Simulation summary

Calculations on monoclinic intermetallic Ta$_2$CuPdAl$_2$ (C2/m) with r²SCAN yield a lowest optical phonon at the zone centre (negative if imaginary) of 88.02 cm⁻¹. With r²SCAN, we obtain for rhombohedral intermetallic Mg$_3$Rh$_3$In (R$\bar{3}$m) a resistivity times mean free path along worst axis of 20.4 ×10⁻¹⁶ Ω m². Calculations on rock-salt MnN (Fm-3m) (at 600 K) with r²SCAN yield a median free path (heat carriers) of 14 nm, a median speed (heat carriers) of 3.9 km/s and a median lifetime (heat carriers) of 3.4 ps. With r²SCAN, we obtain for monoclinic lanthanum manganese titanium sulfide La$_2$MnTiS$_6$ (P2$_1$/c) an energy above hull of 0.0 meV/atom, a cohesive energy of 5.30 eV/atom and a density of 4.42 g/cm³. With r2SCAN+rVV10, we obtain for amorphous silicon magnesium yttrium oxide (Mg/(Si+Mg+Y) = 0.27, Y/(Si+Mg+Y) = 0.23) (remark: a learned potential made the glass) a harmonic heat capacity (500 K) of 0.814 J/(g K) and a harmonic heat capacity (600 K) of 0.856 J/(g K). With HSE06+SOC, we obtain for In2Te5 (I4/m) a undoped Seebeck coefficient (a, 900 K) of 133 μV/K and a undoped Seebeck coefficient (c, 900 K) of -835 μV/K. With HSE06, we obtain for triclinic Ag$_4$TeSe$_2$ (P1) a calculated least direct gap of 1.03 eV, a calculated band gap with spin-orbit coupling of 0.84 eV and a calculated least direct gap with spin-orbit coupling of 0.97 eV. Calculations on monoclinic ScSbSe$_3$ (P2$_1$/m) with r2SCAN+rVV10 yield a layer ionisation energy of 5.56 eV, a layer electron affinity of 4.60 eV, a layer thickness between outermost nuclei of 6.62 Å, a layer spacing in the crystal of 9.66 Å and a shortest contact between layers of 3.83 Å. With r²SCAN, we obtain for orthorhombic strontium rhodium oxide Sr$_2$RhO$_3$ (Immm) an energy above hull of 14 meV/atom, a cohesive energy of 5.21 eV/atom and a density of 6.02 g/cm³. With r²SCAN, we obtain for Be in place of Ge or Si at the interface of Ge on Si(001) (1.69×10¹⁴ per cm²) a segregation energy (from the interior of Si) of -1.07 eV, a segregation energy (from the interior of Ge) of 0.24 eV and a partition energy (inside Ge less inside Si) of -1.31 eV. With r²SCAN, we obtain for trigonal V$_4$Au$_2$CN (P$\bar{3}$m1) an elastic constant (C11) of 325 GPa, an elastic constant (C12) of 118 GPa, an elastic constant (C13) of 132 GPa, an elastic constant (C33) of 326 GPa, an elastic constant (C44) of 72.8 GPa and an elastic constant (C14) of -6.2 GPa. Calculations on BiIrI6 (C2) with r2SCAN+rVV10 yield an energy above hull of 48 meV/atom, a cohesive energy of 2.67 eV/atom, a density of 6.25 g/cm³ and a formation energy with spin-orbit coupling of -0.258 eV/atom. Calculations on monoclinic C$_{12}$H$_{12}$CoN$_{10}$O$_2$S$_2$ (P2$_1$/c) with r2SCAN+rVV10 yield a formation energy of -0.10 eV per atom. Calculations on trigonal intermetallic AuIn$_2$SnBi (P3m1) (+3% (0001) biaxial strain) with LDA yield a volume of 26.6 Å³ per atom. Calculations on trigonal SrCu$_2$GeS$_4$ (P3$_2$21) with r²SCAN yield a largest longitudinal e of 0.08 C/m², a largest longitudinal d of 1.2 pC/N, a largest shear d of 2.5 pC/N, a size of hydrostatic d of 0.0 pC/N, a largest longitudinal g of 12.0 mV m/N and a largest thickness coupling k2 of 0.1 %. Calculations on Ba2MnPoO6 (Fm-3m) with r2SCAN+U yield a sizes of spin moments (with spin-orbit coupling, Mn) of 2.86 μB. When Mn7SiO12 (I41/acd) is measured, a = 9.426, c = 18.696 Å (diffraction). With optB86b-vdW, we obtain for Mn7SiO12 (I41/acd) a lattice constant a of 9.456 Å and a lattice constant c of 18.624 Å. With HSE06, we obtain for trigonal zinc manganese chloride ZnMnCl$_6$ (P$\bar{3}$1m) a calculated band gap of 2.15 eV. Calculations on tetragonal BaSr$_3$Sb$_2$O (I4mm) with HSE06+SOC yield a undoped conductivity over relaxation time (a, 600 K) of 9.1e-05 ×10¹⁸ per Ω m s, a undoped conductivity over relaxation time (a, 900 K) of 0.0061 ×10¹⁸ per Ω m s, a undoped conductivity over relaxation time (c, 600 K) of 1.1e-05 ×10¹⁸ per Ω m s and a undoped conductivity over relaxation time (c, 900 K) of 0.00076 ×10¹⁸ per Ω m s. Calculations on trigonal intermetallic Sc$_2$HfIr$_2$ (P$\bar{3}$m1) with HSE12s yield a calculated band gap of 0.00 eV. Calculations on the (20$\bar{1}$) surface plane of monoclinic C$_4$H$_5$LiO$_2$ (C2/c) (outermost layer H (out of H$_3$CO), subsurface HC, H, C, H$_2$CO (out of H$_3$CO) and LiC) with r2SCAN+rVV10 yield a surface energy of 0.18 J/m². Calculations on orthorhombic intermetallic Mg$_{32}$Pt$_{16}$CuSn$_{15}$ (Fmm2) with r²SCAN yield a volume of 19.4 Å³ per atom. Calculations on orthorhombic Ba$_2$ThSb$_2$O (Immm) with r2SCAN+rVV10 yield a volume of 33.5 Å³ per atom. With HSE06, we obtain for NiPO4 (Cmcm) a calculated gap of one spin of 7.21 eV. Calculations on monoclinic tin telluride Sn$_6$Te$_5$ (C2/m) with PET-OMAD-S (machine-learned potential) yield an elastic Debye temperature of 138.4 K. With HSE06, we obtain for trigonal barium strontium tantalum oxide Ba$_3$SrTa$_2$O$_9$ (P$\bar{3}$m1) a calculated smallest direct gap of 5.124 eV. Measurements on ZnSiO3 (C2/c) find a volume of 11.05 Å³/atom (diffraction). With MS1, we obtain for orthorhombic ZnSiO$_3$ (Ibam) (remark: doubtful: a label or description may not fit the structure that was computed) a volume of 14.1 Å³ per atom. With r2SCAN+rVV10, we obtain for monoclinic sodium hafnium telluride NaHf$_2$Te$_4$ (P2/m) an interband ε2 (3 eV) of 3.1 and an interband ε2 (5 eV) of 10. Calculations on monoclinic AsOBr (C2) with r2SCAN+rVV10 yield an energy above hull of 1 meV/atom, a cohesive energy of 3.40 eV/atom and a density of 4.02 g/cm³. Calculations on tetragonal magnesium silver germanide MgAg$_6$Ge (P4/mmm) with r²SCAN yield a colour CIELAB (L*) of 91, a colour CIELAB (a*) of -3, a colour CIELAB (b*) of 16 and a colour CIELAB (C*) of 17. With r²SCAN, we obtain for trigonal intermetallic AgZnGa (P3m1) a nearest neighbours (Zn–Ga) of 2.73 Å and a nearest neighbours (Ag–Zn) of 2.74 Å. Calculations on the (001) surface plane of monoclinic scandium zinc silicide Sc$_2$ZnSi$_2$ (C2/m) with r²SCAN yield a surface energy of 1.31 J/m².